Calculated properties

PET-OMAD-S (machine-learned potential) run on Al₄Pt₂Ru (No. 166), uniaxial ε_[0001] = +2%, ε⊥ = 0 (remark: without LO-TO splitting) finished: highest-frequency Γ mode without LO–TO splitting = 337 cm⁻¹
PBEsol run on post-perovskite magnesium metagermanate (No. 63), uniaxial ε_[010] = +2.25%, ε⊥ = 0 (remark: without LO-TO splitting) finished: highest-frequency Γ mode without LO–TO splitting = 714 cm⁻¹; vs lab value: unstrained MgGeO3 (R-3): highest zone-centre phonon = 719 cm⁻¹ (powder, 293 K, Raman spectroscopy)